Reported measurements

composition, source, volume of the unit cell
"Sm3S4 (Th3P4 type, I-43d, Z = 4, single crystal)", experimental, "619.1 Å³, or 22.11 Å³ per atom"
"ZnF2 (P42/mnm, Z = 2, diffraction)", experimental, "69.32 Å³, or 11.55 Å³ per atom"
"GdRuPO (P4/nmm, Z = 2, powder)", experimental, "126.2 Å³, or 15.78 Å³ per atom"
"ZnSe2 (Pa-3, Z = 4)", experimental, "249.2 Å³, or 20.77 Å³ per atom"
"BaSO4 (Pnma, Z = 4, diffraction)", experimental, "346.9 Å³, or 14.45 Å³ per atom"
"BaBiO3 (C2/m, Z = 4, diffraction)", experimental, "330.1 Å³, or 16.51 Å³ per atom"
"Cs2RbBiF6 (Fm-3m, 40 atoms per cell, diffraction)", experimental, "918.3 Å³, or 22.96 Å³ per atom"
"Fe2SiO4 (olivine, Pnma, Z = 4, 300 K, Pbnm setting, neutron powder diffraction)", experimental, "307.7 Å³, or 10.99 Å³ per atom"
"Tb3Ga5O12 (Ia-3d, 160 atoms per cell, powder X-ray diffraction)", experimental, "1884 Å³, or 11.77 Å³ per atom"
"ScCuO2 (P63/mmc, Z = 2, 50 K, diffraction)", experimental, "102.2 Å³, or 12.77 Å³ per atom"
"YSeF (Pnma, 12 atoms per cell, diffraction)", experimental, "255.3 Å³, or 21.28 Å³ per atom"
"Na4Al3Si3O12Cl (sodalite, P-43n, 46 atoms per cell)", experimental, "707.3 Å³, or 15.38 Å³ per atom"
"ErV6Sn6 (P6/mmm, 13 atoms per cell, single crystal, 295 K, single-crystal X-ray diffraction)", experimental, "241.4 Å³, or 18.57 Å³ per atom"
"Zr5CuSn3 (P63/mcm, 18 atoms per cell, X-ray diffraction)", experimental, "375.9 Å³, or 20.88 Å³ per atom"
"Ag (fcc, Fm-3m, 4 atoms per cell)", experimental, "66.92 Å³, or 16.73 Å³ per atom"
"In2HgTe4 (I-4, 14 atoms per cell, diffraction)", experimental, "473.4 Å³, or 33.81 Å³ per atom"
"GaIr (Pm-3m, Z = 1, diffraction)", experimental, "27.11 Å³, or 13.55 Å³ per atom"
"Ba2B6H4O13 (P21, 50 atoms per cell, 296 K, diffraction)", experimental, "493.2 Å³, or 9.86 Å³ per atom"
"MnNd3GaS7 (P63, Z = 2)", experimental, "516.3 Å³, or 21.51 Å³ per atom"
"Lu2O2S (La2O3 type, P-3m1, Z = 1)", experimental, "77.27 Å³, or 15.45 Å³ per atom"
"KMgF3 (Pm-3m, 5 atoms per cell)", experimental, "62.95 Å³, or 12.59 Å³ per atom"
"Pb4Fe3O8Br (P4/mmm, Z = 1, 295 K, neutron powder diffraction)", experimental, "239.7 Å³, or 14.98 Å³ per atom"
"BiI3 (bimolecular hexagonal cell, P-31m, Z = 2, electron diffraction)", experimental, "336.1 Å³, or 42.02 Å³ per atom"
"Al2O3 (R-3c, hexagonal axes, 30 atoms per cell, diffraction)", experimental, "255 Å³, or 8.50 Å³ per atom"
"NdCoGe3 (BaNiSn3-type tetragonal, I4mm, Z = 2, 1.8 K, neutron powder diffraction)", experimental, "177.3 Å³, or 17.73 Å³ per atom"
"Cs2AgYCl6 (cubic elpasolite (K2NaAlF6 type), Fm-3m, 40 atoms per cell)", experimental, "1224 Å³, or 30.61 Å³ per atom"
"MnO2 (λ (spinel), Fd-3m, Z = 16)", experimental, "519.7 Å³, or 10.83 Å³ per atom"
"TiH7C6Br4N (P21/c, 76 atoms per cell, 173 K, diffraction)", experimental, "1156 Å³, or 15.21 Å³ per atom"
"BaTiSi3O9 (P-6c2, Z = 2, diffraction)", experimental, "372.7 Å³, or 13.31 Å³ per atom"
"Mo2Ga2C (P63/mmc, Z = 2)", experimental, "144.1 Å³, or 14.41 Å³ per atom"
"NdNi4Si (Cmmm, Z = 2, polycrystal, 298 K, powder X-ray diffraction)", experimental, "169.3 Å³, or 14.10 Å³ per atom"
"Nb2Co4O9 (P-3c1, Z = 2, 297 K, diffraction)", experimental, "327.9 Å³, or 10.93 Å³ per atom"